formula  symmetry  system  functional  remark  result
Ca₃Mg₇Zn₂  R3̄m  -  DFT-r2SCAN  -  shear modulus 22.7 GPa; Young's modulus 56.2 GPa; Poisson ratio 0.24; density 2.30 g/cm³; hydrostatic bulk modulus 35.6 GPa; universal anisotropy index 0.25
LiY2AgSe4  P2/m  -  DFT-r2SCAN  -  hole mass (at 17° from a) 0.31 m_e; hole mass (along b) 1.0 m_e; hole mass (at 17° from the normal to the ab plane) 1.6 m_e
BaAl(BO3)F2  P-62c  Ba vacancy  r2SCAN with HSE06 band edges  -  transition level above valence band (-1/-2) 2.28 eV; transition level below conduction band (-1/-2) 6.02 eV
Cd₂Si₂As₃P  C2  -  r2SCAN+SOC  -  undoped conductivity over relaxation time (best conducting, 900 K) 0.0011 ×10¹⁸ per Ω m s; undoped conductivity over relaxation time (second, 900 K) 0.0010 ×10¹⁸ per Ω m s; undoped conductivity over relaxation time (third, 900 K) 0.00089 ×10¹⁸ per Ω m s
RbAu(SeO₄)₂  P1̄  -  DFT-r2SCAN  -  distance to the next valence band 0.26 eV
GaBNP(112̄0) slab  P3m1  6.4-Å-thick slab  MS0  doubtful: it includes the strain energy of another functional's geometry  surface energy 1.06 J/m²
La₃ScO₆  R3̄  -  DFT-r2SCAN  -  volume 16.5 Å³ per atom
Ca2GaRhO5  Cmc21  -  DFT-r2SCAN  -  rms displacement at 298 K (Ca, a) 0.076 Å; rms displacement at 298 K (Ca, b) 0.073 Å; rms displacement at 298 K (Ca, c) 0.093 Å; rms displacement at 298 K (Ga, a) 0.061 Å; rms displacement at 298 K (Ga, b) 0.074 Å; rms displacement at 298 K (Ga, c) 0.074 Å
NdFe₄B₄  P4₂/n  -  DFT-r2SCAN  -  states at the Fermi level per eV per atom of its element (Nd 5d) 0.34; states at the Fermi level per eV per atom of its element (Fe 3d) 0.74; states at the Fermi level per eV per atom of its element (B 2p) 0.084
CuHPO₄  R3̄  -  DFT-r2SCAN  -  elastic constant (C15) 5.7 GPa
rhombohedral SmOF  -  point defect N_{O}, growth conditions giving the lowest defect formation energy  r2SCAN with HSE06 band edges  further charges may be stable  formation energy with Fermi level in mid gap 1.29 eV
Ca5YIn6  Immm  -  DFT-r2SCAN  -  states at the Fermi level 0.47 per eV per atom
Y6RuGa2  P31m  neutral Ru-on-Ga antisite, 27-atom cell  DFT-r2SCAN  -  mean outward shift of the defect site's first shell of neighbours -0.088 Å; largest shift of a host atom 0.250 Å
Pt₇Al₃  C2/m  -  DFT-r2SCAN  -  formation energy -0.81 eV per atom
Ho₂O₃(100) with a PtAl(100) overlayer  -  -  r2SCAN+rVV10 with HSE06 band edges  this method failed a lab check: a barrier's change between two metals on one substrate; 4f levels left out  electron barrier 2.05 eV; hole barrier 3.49 eV
HgZnSe₂  Pna2₁  temperature: 300  DFT-r2SCAN  -  lattice thermal conductivity in its best direction at 300 K by the Boltzmann equation in r2SCAN 0.86 W/(m K); mean lattice thermal conductivity with one isotope of each element at 300 K by the Boltzmann equation in r2SCAN 0.80 W/(m K); share of the heat-carrying phonons' scattering that is by four-phonon collisions at 300 K by the Boltzmann equation in r2SCAN 26.0 %; free path beyond which half of the heat is carried at 300 K by the Boltzmann equation in r2SCAN 24.0 nm; lattice thermal conductivity along a at 300 K by the Boltzmann equation in r2SCAN 0.75 W/(m K); lattice thermal conductivity along b at 300 K by the Boltzmann equation in r2SCAN 0.86 W/(m K)
Mn₄Fe₂Pd₂CoNi₃  I4mm  -  r2SCAN+rVV10  -  density of states within about 0.4 eV of the Fermi level 0.479 states/eV per atom; spin polarisation near the Fermi level -43.04 %; largest spin moment on one atom 3.990 μB
Cs₂NaGdH₄F₂  Imm2  -  PBEsol ΔSCF, scaled to measurement  -  estimated energy of Ce³⁺'s lowest 4f-5d absorption 2.81 eV
AuSbTe₂  R3̄m  -  r2SCAN+rVV10  -  formation energy -0.05 eV per atom
NaPdGaO4  Imma  -  DFT-HSE06  -  computed least direct gap 3.10 eV; computed band gap with spin-orbit coupling 2.67 eV
InAlN₂  Pmc2₁  hole carriers  r2SCAN+SOC  -  Seebeck coefficient at 300 K (doping 1e+18 per cm³) 564 μV/K; Seebeck coefficient at 300 K (doping 1e+19 per cm³) 367 μV/K; Seebeck coefficient at 300 K (doping 1e+20 per cm³) 181 μV/K; Seebeck coefficient at 300 K (doping 1e+21 per cm³) 56 μV/K
β-W(100)/fcc Co(100) junction  -  -  r2SCAN+rVV10  -  work of separation 5.65 J/m²; shortest distance across 2.42 Å; contact potential 0.76 eV
YScNb₂Ge₂  P4mm  -  DFT-r2SCAN  -  colour CIELAB (L*) 76; colour CIELAB (a*) 0.00; colour CIELAB (b*) -2; colour CIELAB (C*) 2
alpha-Mg₃N₂  -  free carriers (electrons)  r2SCAN+SOC  -  highest power factor over relaxation time (300 K) 1.9 ×10¹⁰ W/(m K² s); highest power factor over relaxation time (600 K) 5.1 ×10¹⁰ W/(m K² s); highest power factor over relaxation time (900 K) 9.2 ×10¹⁰ W/(m K² s)